Simulation summary

PBEsol run on Föppl-structure dilithium peroxide, at p = 1.5 GPa finished: lowest zone-centre optic mode frequency (negative when imaginary) = 136.4 cm^-1, average lattice thermal conductivity at 300 K = 6.835 W/mK, lattice contribution to the thermal conductivity normal to the c axis at 300 K = 7.495 W/mK, κL along the c axis at 300 K = 5.513 W/mK, average lattice thermal conductivity of the isotopically pure crystal at 300 K = 6.901 W/mK
HSE06 run on cubic trisodium antimonide (No. 225) finished: calculated Eg^dir = 1.09 eV, calculated band gap with SOC = 0.89 eV; vs lab value: Na3Sb (hexagonal, P63/mmc): band gap = 1.1 eV (n-type photocathode)
PBEsol run on CaEr4Pb4S11 (No. 12) (remark: 4f moments left out) finished: magnetic moment = 0.0 μB per atom
r2SCAN+rVV10 run on BaN2Si (No. 64) finished: bulk elastic modulus = 109 GPa
PBEsol+U+V run on cupric chromite (No. 141), element: Cu finished: average Hubbard interaction ⟨U⟩ by the linear-response (LR) method = 8.90 eV, average intersite interaction V with the ligands from linear-response theory = 1.15 eV, d-orbital contribution to the valence band maximum from PBEsol+U+V = 26 %
r2SCAN+rVV10 run on BiCuS2 (No. 166) finished: ρ = 7.14 g/cm3, decomposition energy (negative if stable) = 122 meV/atom, crystal binding energy relative to isolated atoms = 3.46 eV atom⁻¹; vs lab value: BiCuS2 (emplectite, Pnma): density = 6.38 g/cm³ (298 K)
r2SCAN run on perovskite CaH3Ni finished: E_form = -0.5 eV atom⁻¹
r2SCAN+rVV10 run on Ca2Ni3O6 (C2/m) finished: ρ = 4.88 g/cm3, decomposition energy (negative if stable) = 85 meV/atom, crystal binding energy relative to isolated atoms = 5.17 eV atom⁻¹
r2SCAN run on CaHfN2 (No. 166) finished: G = 141.3 GPa, elastic modulus (E) = 336 GPa
SevenNet-l3i5 (machine-learned potential) run on GeO12S4Si (No. 2) finished: volume per atom = 14 Å³/atom
r2SCANh run on AuCsO2 (No. 15) finished: E_form = -0.9 eV atom⁻¹
r2SCAN+rVV10 run on MgMnTe3V (No. 187) finished: largest local moment = 4.43 Bohr magnetons, magnetization = 0.00 T, energy gain of the FM state over the most stable alternative spin configuration = -123 meV per magnetic atom
PBE run on CuSbSeTe (No. 156) finished: lowest zone-centre optic mode frequency (negative when imaginary) = 14.01 cm^-1
PBE run on AlGa2Mn3 (No. 65) finished: ρ = 6.87 g/cm3, decomposition energy (negative if stable) = 31 meV/atom, crystal binding energy relative to isolated atoms = 3.56 eV atom⁻¹, Fermi-level density of states = 0.48 per eV per atom
RPBE run on AlB2-type magnesium diboride (No. 191), under uniaxial strain of -1.5% in the [11-20] direction finished: volume per atom = 10 Å³/atom; vs lab value: unstrained MgB2 (P6/mmm): volume = 9.68 Å³/atom (diffraction)
r2SCAN+rVV10 run on Cs2SnI2Cl2 (Fmm2) finished: E_form = -1.6 eV atom⁻¹
PBE run on Nb3Ti (No. 123) finished: ρ = 7.58 g/cm3, decomposition energy (negative if stable) = 35 meV/atom, crystal binding energy relative to isolated atoms = 6.53 eV atom⁻¹, Fermi-level density of states = 1.80 per eV per atom
PBE run on Pt2SnTm (No. 225) (remark: 4f levels left out) finished: calculated energy gap = 0.0 eV
r2SCAN run on CdSiSr (No. 187) finished: lowest zone-centre optic mode frequency (negative when imaginary) = 98.52 cm^-1, 300 K lattice-scattering resistivity in the basal plane = 62.89 μΩ·cm, c-axis resistivity due to electron-phonon scattering at 300 K = 108.4 μΩ·cm, electron-phonon coupling constant λ = 0.452, electronic mean free path at T = 300 K = 5.127 nm
r2SCAN run on Sr4CdZnP4 (Pmm2) finished: E_form = -1.1 eV atom⁻¹
PBEsol run on BaAl2Ga2 (Cmm2), 2 + 2 superlattice finished: volume per atom = 22 Å³/atom
r2SCAN run on CaSb2Zn2 (No. 164), at p = 1 GPa finished: ΔV/V = -1.921 %
HSE06 run on BrF3Si (No. 160) finished: magnetic moment = 0.0 μB per atom
r2SCAN run on NdCuOSe (P4/nmm), (103) surface finished: surface energy = 0.8 J/m2